1. LaCu2 (P6/mmm), at 2.5 GPa: r2SCAN meta-GGA lowest zone-center optical phonon frequency (negative if imaginary) 125.6 cm-1, phonon-induced electrical resistivity parallel to the basal plane at room temperature 16.58 μΩ·cm, c-axis ρ_e-ph at room temperature 27.56 μΩ·cm, EPC constant λ 0.466, electron mean free path at room temperature 6.153 nm
2. CdSnGeS4 (I-4): r²SCAN+rVV10 (remark: without LO-TO splitting) highest-frequency Γ mode without LO–TO splitting 389 cm-1
3. SbAsO4 (P21/m): rev-vdW-DF2 density 4.81 g/cm^3, energy relative to the most stable decomposition products 2 meV atom⁻¹
4. LiInSnTe4 (I-4): HSE06 hybrid DFT computed min. direct gap 1.71 eV
5. 2H-AgInO2 (P63/mmc): HSE06@PBE computed smallest direct gap 2.539 eV; vs expt.: AgInO2 (3-layer polytype, R-3m): smallest direct gap = 3.0 eV (powder, diffuse reflectance)
6. CsAuTe (Pmma): r²SCAN+rVV10 density 6.51 g/cm^3, energy relative to the most stable decomposition products -57 meV atom⁻¹, E_coh per atom 3.16 eV per atom
7. Eu2SiS4 (P21): r²SCAN+U, with Eu²⁺ and U = 5 eV energy position of the first unoccupied 4f state from r²SCAN+U 10.7 eV, position of the highest occupied 4f level (r2SCAN+U) 0.5 eV
8. IrO2 (P42/mnm): GGA-PBEsol resistivity ρ at 300 K 8 μΩ·cm; vs expt.: resistivity = 30 μΩ cm (295 K)
9. SmRu3B2 (P6/mmm): GGA-PBE K_0 220 GPa
10. TiO(SO4) (Cc): r²SCAN+rVV10 density 3.23 g/cm^3, energy relative to the most stable decomposition products 23 meV atom⁻¹, E_coh per atom 5.42 eV per atom; vs expt.: TiO(SO4) (orthorhombic, Pmn21): density = 2.96 g/cm³
11. perovskite PbRuO3 (Pnma): r2SCAN meta-GGA largest atom-resolved magnetic moment 1.11 μB, saturation magnetization 0.38 T, absolute value of the spin polarization at E_F 97 %, energy advantage of parallel spin alignment over the best alternative arrangement 19 meV per magnetic atom
12. rutile SnO2, (001) in-plane biaxial strain of +0.75%: GGA-PBEsol longitudinal wave velocity of the polycrystalline aggregate 6.631 km s⁻¹, v_t (polycrystal) 3.589 km s⁻¹, Debye characteristic temperature from elastic data 516.5 K; vs expt.: unstrained SnO2 (cassiterite, P42/mnm): transverse speed of sound = 3.4 km/s; unstrained SnO2 (rutile, P42/mnm): longitudinal speed of sound = 7.02 km/s, Debye temperature = 563 K
13. antifluorite Rb2Se, (001) in-plane biaxial strain of +0.75%: WC computed electronic band gap 1.8 eV
14. Na2BH4 (P21/m): r2SCAN meta-GGA computed electronic band gap 0.0 eV
15. Rb2ZnPdF6 (I4/m): HSE06 hybrid DFT computed electronic band gap 3.2 eV
16. ordered InP0.5As0.5 (P-4m2): GGA-PBEsol computed electronic band gap 0.0 eV
17. LiCaN (P42/mmc): HSE06 hybrid DFT computed electronic band gap 2.0 eV
18. Sb2Se2S (P21/m): r2SCAN meta-GGA density 5.06 g/cm^3, energy relative to the most stable decomposition products 7 meV atom⁻¹, E_coh per atom 2.91 eV per atom
19. K2PO4 (C2/m): HSE06 hybrid DFT computed electronic band gap 5.9 eV
20. tetragonal TiH2: r2SCAN meta-GGA single-crystal elastic constant C13 116.8 GPa, single-crystal elastic constant C33 185.5 GPa, single-crystal elastic constant C44 19.82 GPa, directionally averaged bare plasma frequency 3.247 eV, intraband plasma energy for polarisation parallel to the basal plane 3.182 eV, unscreened plasma frequency along c 3.374 eV
21. PbIBr (P-6m2): rev-vdW-DF2 computed electronic band gap 1.2 eV
22. luzonite-type InGa3P4 (P-43m): GGA-PBEsol density 4.357 g/cm^3, mean NN distance 2.387 Å, a 5.547 Å, mean interatomic distance between indium and its 4 nearest neighbouring atoms 2.500 Å, mean interatomic distance between gallium and its 4 nearest neighbouring atoms 2.371 Å
23. YScS3 (Pnma): r2SCAN meta-GGA density 3.59 g/cm^3, energy relative to the most stable decomposition products 11 meV atom⁻¹, E_coh per atom 5.70 eV per atom; vs expt.: YScS3 (orthorhombic, Pna21): density = 3.63 g/cm³ (single crystal, X-ray density)
24. CsCuNpS3 (Cmcm): r2SCAN meta-GGA largest atom-resolved magnetic moment 2.98 μB, saturation magnetization 0.22 T